Calculated properties

Formula & Space group & Case & Functional & E_vac − E_F [eV] & measured \\
\hline
C & R-3m & sheet, 3 layers & optB88-vdW & 4.47 & C (graphene, P63/mmc): work function 4.6 eV (monolayer) \\
TaC (tantalum carbide) & P6_3/mmc & (11-20) slab, 7.4 Å film & GGA-PBEsol & 4.24 & TaC (Fm-3m): work function 3.7 eV (vacuum work function) \\
(10-10) hcp copper surface & - & 6.6 Å film & GGA-PBEsol & 4.74 & Cu (phase not stated): work function 4.48 eV (mean of literature values, surface cleanliness less certain) \\
W (tungsten) & - & film, in (111) orientation,, about 7 Å thick, with Au for the outermost W & GGA-PBE & 4.83 & - \\
ScRu2Sb & Fm-3m & (111) surface & r2SCAN+rVV10 & 3.11 & - \\
(100) NiPdGe surface & P4/nmm & 9.0 Å film & r²SCAN & 4.70 & - \\
PrPdP & P63/mmc & (0001) surface & r²SCAN & 2.37 & - \\
(110) TiHf2C2O surface & I4/mmm & 9.1 Å film & WC & 3.04 & - \\
(0001) Ag2Pd6Ba3Li surface & R-3m & - & r²SCAN & 2.18 & - \\
(11-20) Al4CuPt surface & R-3m & 8.2 Å film & GGA-PBE & 4.27 & - \\
(010) MnP-type platinum silicide surface & - & 7.2 Å film & GGA-PBE & 4.90 & PtSi (Pnma): work function 5.4 eV (approximate mid-value of reported values) \\
Rh3TlB2 & R-3m & (0001) surface & r2SCAN+rVV10 & 4.37 & - \\
(110) PtTi3 surface & Pm-3m & - & r²SCAN & 2.98 & - \\
VN (vanadium nitride) & P6_3/mmc & (10-10) slab, 4.8 Å film & GGA-PBE & 4.38 & VN (Fm-3m): work function 3.56 eV \\
(110) CsCl-type PdCa surface & - & - & r2SCAN+rVV10 & 3.16 & - \\
BaNi2Si2 & I4/mmm & (103) surface, no spin & GGA-PBE & 2.94 & - \\
(110) Ni2FeMn surface & Pmmm & 4.2 Å film & GGA-PBE & 4.51 & - \\
(10-10) CoRu surface & P-3m1 & 9.2 Å film & GGA-PBE & 4.73 & - \\
(0001) ZnCu3Te4 surface & P-3m1 & - & GGA-PBE & 4.96 & - \\
rock-salt InN & Fm-3m & (110) surface, 11.5 Å film & GGA-PBEsol & 4.48 & - \\
Al (aluminum) & Fm-3m & (001) slab, 4.0 Å film & GGA-PBE & 4.44 & work function 4.41 eV (fcc, (001) face) \\
(001) Th3AsO5 surface & C2/m & - & r2SCAN+rVV10 & 5.98 & - \\
AgSn2 & I4/mmm & (110) surface, 4.6 Å film & GGA-PBEsol & 4.28 & - \\
Sn & Imma & (100) surface, 8.6 Å film & GGA-PBE & 4.17 & Sn (I41/amd): work function 4.4 eV ((100) face) \\
NiPt & R-3m & (11-20) surface, 9.4 Å film & GGA-PBEsol & 4.96 & - \\
(001) IrRu surface & Pmma & - & r²SCAN & 5.35 & - \\
CoAg & R-3m & (11-20) surface, 8.1 Å film & GGA-PBE & 4.13 & - \\
L12 Ag3Au & Pm-3m & (111) surface, 7.0 Å film & GGA-PBEsol & 4.85 & - \\
(001) bcc iron surface & - & 7.0 Å film & AM05 & 3.57 & work function 4.68 eV (bcc, single crystal, (001) face) \\
(001) CuMgO2 surface & I4_1/amd & 6.8 Å film & DFT-LDA & 4.81 & - \\
(001) NiNbB2 surface & Pnma & no spin & r²SCAN & 4.70 & - \\
(001) GaHf2Sb3 surface & P-4m2 & - & r²SCAN & 4.80 & - \\